Computed values

- orthorhombic silver thioarsenate (space group Pmn21, orthorhombic): HSE06 hybrid DFT volume 23.0 Å³/atom; vs experimental value: volume = 22.33 Å³/atom (diffraction)
- orthorhombic ordered Mg0.4Zn0.6O (space group Imm2, orthorhombic): PBEsol+U volume 11.1 Å³/atom
- tetragonal Ti2Ni2Cu2InAl (space group P-4m2, tetragonal): r2SCAN meta-GGA volume 13.6 Å³/atom
- CaSn2S3 (space group I4/mmm), +1% uniaxial strain along [100]: r2SCAN meta-GGA volume 24.3 Å³/atom
- orthorhombic Nb3Ru2Mo (space group Amm2, orthorhombic): r²SCAN+D3(BJ) volume 15.8 Å³/atom
- tetragonal BiTh2N2 (space group I4/mmm, tetragonal): r2SCAN meta-GGA volume 23.4 Å³/atom; vs experimental value: volume = 22.62 Å³/atom (diffraction)
- rhombohedral YNiPd2Ga4 (space group R-3m, rhombohedral): r2SCAN meta-GGA volume 16.4 Å³/atom
- GdCuGe (space group P63/mmc): r2SCAN meta-GGA volume 19.6 Å³/atom
- tetragonal Pt8Ga (space group I4/mmm, tetragonal): HSE06 hybrid DFT volume 15.0 Å³/atom
- hexagonal Hf3PtAu2Zn3 (space group P-62m, hexagonal): r2SCAN meta-GGA volume 17.6 Å³/atom
- rhombohedral Sr3VPO8 (space group R3m, rhombohedral), under an applied pressure of 10 GPa: r2SCAN meta-GGA volume 12.3 Å³/atom
- monoclinic NaCu3F7 (space group C2/c, monoclinic): r2SCAN meta-GGA volume 11.9 Å³/atom; vs experimental value: volume = 12.06 Å³/atom (diffraction)
- orthorhombic IST (space group Immm, orthorhombic), under an applied pressure of 2 GPa: r2SCAN meta-GGA volume 28.3 Å³/atom
- Cs2S5 (space group P212121): r²SCAN+rVV10 volume 31.2 Å³/atom; vs experimental value: volume = 31.99 Å³/atom (diffraction)
- rhombohedral Sn2Bi2STe4 (space group R3m, rhombohedral): r²SCAN+rVV10 volume 32.4 Å³/atom
- tetragonal BaLaAlTiO6 (space group P4mm, tetragonal): r2SCAN meta-GGA volume 11.9 Å³/atom
- tetragonal Sr2NiPd4Sn3 (space group P-4m2, tetragonal): r2SCAN meta-GGA volume 22.0 Å³/atom
- trigonal CaBeSbH (space group P3m1, trigonal): HSEsol volume 16.8 Å³/atom
- YAgSeS (space group P3m1), -0.5% biaxial strain in the (0001) plane: r2SCAN meta-GGA volume 24.7 Å³/atom
- monoclinic Ti2V4Au3C3 (space group C2/c, monoclinic): r2SCAN meta-GGA volume 12.8 Å³/atom
- orthorhombic CBrN (space group Imm2, orthorhombic): DFT-LDA volume 22.0 Å³/atom
- V2Pd9Cu (space group P4/mmm): r2SCAN meta-GGA volume 14.4 Å³/atom
- hexagonal Sc2SbBi (space group P63/mmc, hexagonal), +1% equibiaxial strain in (0001): SevenNet-l3i5 (machine-learned potential) volume 26.7 Å³/atom
- orthorhombic Ta6V2Pt (space group Immm, orthorhombic): PET-OMAD-S (machine-learned potential) volume 16.4 Å³/atom